First-principles data

La2O3, neutral O vacancy (on the site with bonds of La 2.73, La 2.73, La 2.73, La 2.73, La 2.73, La 2.73 Å), hexagonal, charge 0 by CCSD(T) embedded in RPA+ (remark: this method missed its lab check) → formation energy (against half a free O2 molecule) 6.87 eV
triclinic RbScHBP2O9 in P-1 by r2SCAN meta-GGA → shear modulus 35.4 GPa, Young's modulus 88.6 GPa, Poisson ratio 0.25, density 3.11 g/cm³, hydrostatic bulk modulus 56.1 GPa, universal anisotropy index 0.94
monoclinic HfFe3Zn9 in C2/m by r²SCAN + SOC → spin magnetisation 0.16 T
chalcopyrite CuBSe2 in I-42d, Se self-interstitial, at the defect's most favorable μ limit by r²SCAN with HSE06 band edges → formation energy with Fermi level in mid gap 3.55 eV
paraelectric thiourea (CH4N2S), under 6 GPa by PET-OMat-S+D3(BJ) (machine-learned potential) → volume 8.2 Å³/atom; vs experimental value: CH4N2S (Pnma) at ambient pressure: volume 11.27 Å³/atom (diffraction)
orthorhombic K4Na3LiS2Se2 in Fmm2 by r²SCAN+SOC → mean electron mass 0.30 m_e
trigonal Ba3InNb2O9 in P-3m1 by r2SCAN meta-GGA → nearest neighbours (Nb–O) 1.99 Å, nearest neighbours (In–O) 2.16 Å, nearest neighbours (Ba–O) 2.91 Å
monoclinic Zn2GaAl2 in C2/m by r2SCAN meta-GGA (remark: elastically unstable) → elastic constant (C11) 120 GPa, elastic constant (C12) 66.0 GPa, elastic constant (C13) 61.7 GPa, elastic constant (C22) 103 GPa, elastic constant (C23) 51.7 GPa, elastic constant (C33) 102 GPa
tetragonal CaPd4Ge2 in P42/mnm by r2SCAN meta-GGA → London penetration depth without defects in r2SCAN, with any correction for spin-orbit coupling 53 nm, coherence length without defects in r2SCAN, with any correction for spin-orbit coupling 1211 nm, product of λ and the phonons' mean square energy in r2SCAN, with any correction for spin-orbit coupling 113 meV², logarithmic mean energy of the phonons that couple 13.6 meV
hexagonal LiTaO2 in P63/mmc by r2SCAN meta-GGA → static permittivity 14.0
Y2MgRh5B2 in P4/mbm by r2SCAN meta-GGA → electrons per atom (filled shells, Y 4d) 2.1, band centre from the Fermi level (filled shells, Y 4d) -2.94 eV, electrons per atom (filled shells, Rh 4d) 8.3, band centre from the Fermi level (filled shells, Rh 4d) -2.74 eV, electrons per atom (filled shells, B 2p) 2.4, band centre from the Fermi level (filled shells, B 2p) -4.06 eV
orthorhombic K2PdBr2Cl2 in Pmm2 by r²SCAN+rVV10 → energy above hull 1 meV/atom, cohesive energy 3.19 eV/atom, density 3.26 g/cm³
hexagonal HfFeAl in P-62m by r2SCAN meta-GGA → magnetisation 0.070 T, spin polarisation at Fermi level -5 %
NiV2Se5 in Cmcm by r²SCAN+rVV10 → nearest neighbours (Ni–Se) 2.28 Å, nearest neighbours (V–Se) 2.45 Å
orthorhombic Ag2La4HgSn in Pmmm by DFT (PBEsol) → density of states within about 0.4 eV of the Fermi level 0.962 states/eV per atom
amorphous Nb0.8Ga0.2O2.3 on Si by r²SCAN with hybrid band edges (remark: a learned potential made the glass; this method failed its lab check) → electron barrier 0.41 eV, hole barrier 4.07 eV
tetragonal Ta8Cr in I4/mmm by r2SCAN meta-GGA → net moment 0.00 μB/atom
orthorhombic LaCuAl2 in Cmcm by r2SCAN meta-GGA → quadrupole coupling size (Cu) 4.64 MHz, highest NQR line (Cu) 2.67 MHz
chalcopyrite CuAlS2 in I-42d by r²SCAN+D3 → volume 18.1 Å³/atom; vs experimental value: volume 18.57 Å³/atom (diffraction)
cubic HfTi7N8 in Fm-3m by r2SCAN meta-GGA → colour CIELAB (L*) 89, colour CIELAB (a*) -6, colour CIELAB (b*) 50, colour CIELAB (C*) 51
RbNaSnTe5 in I4/mcm by r²SCAN+rVV10 → bulk modulus 24 GPa
cubic Ba3Ca in Fm-3m by AM05 → volume 55.1 Å³/atom
LaTmO3 in Pnma, interstitial La by r²SCAN with HSE06 band edges (remark: further charges may be stable) → unpaired electrons (charge +3) 0.00, unpaired electrons (charge 0) 1, unpaired electrons (charge -1) 0.00
In0.6875Al0.3125As0.9375Sb0.0625–In0.3125Al0.6875As0.75Sb0.25 heterointerface on a (001) GaAs0.25Sb0.75 substrate by HSE06 + SOC → electron barrier from the first layer into the second 0.561 eV, hole barrier from the first layer into the second -0.057 eV, calculated first layer's gap 0.821 eV, calculated second layer's gap 1.325 eV
Sr0.5Pb0.5TiO3/Sr0.5Pb0.5Zr0.5Ti0.5O3 on Sr0.5Pb0.5Zr0.25Ti0.75O3(001) by a dielectric-dependent hybrid + SOC → hole barrier from the first layer into the second 0.0345 eV, calculated first layer's gap 2.69 eV, calculated second layer's gap 3.38 eV
β-NaN3(01-12) with a L12 Ni3Si(100) overlayer by r²SCAN+rVV10 → shortest distance across 1.95 Å, interface dipole 2.07 eV
tetragonal NiSi3P4 in I-42m, at T = 600 K by r2SCAN meta-GGA → frequency below which heat is carried in 100 nm grains (50%) 116 cm-1, frequency below which heat is carried in 100 nm grains (90%) 225 cm-1
tetragonal Rh2CrIn in I4/mmm by r²SCAN + SOC → orbital moments (spins along [0 1 0.05], Rh) 0.017 μB, orbital moments (spins along a, Rh) 0.004 μB
trigonal LiPb4GdTh6Cl36 in P3 by r²SCAN+rVV10 (remark: the magnetic order is undecided) → net moment 0.15 μB/atom
orthorhombic Zr2HgIn3 in Cmmm by r2SCAN meta-GGA → bulk modulus 93 GPa
VCo5Ga4 in P4/mmm by r2SCAN meta-GGA → states at the Fermi level per eV per atom of its element (V 3d) 1.09, states at the Fermi level per eV per atom of its element (Co 3d) 0.51, states at the Fermi level per eV per atom of its element (Ga 4s) 0.018, states at the Fermi level per eV per atom of its element (Ga 4p) 0.14
monoclinic CaFeSiO5 in C2/c by r²SCAN+U → net moment 0.00 μB/atom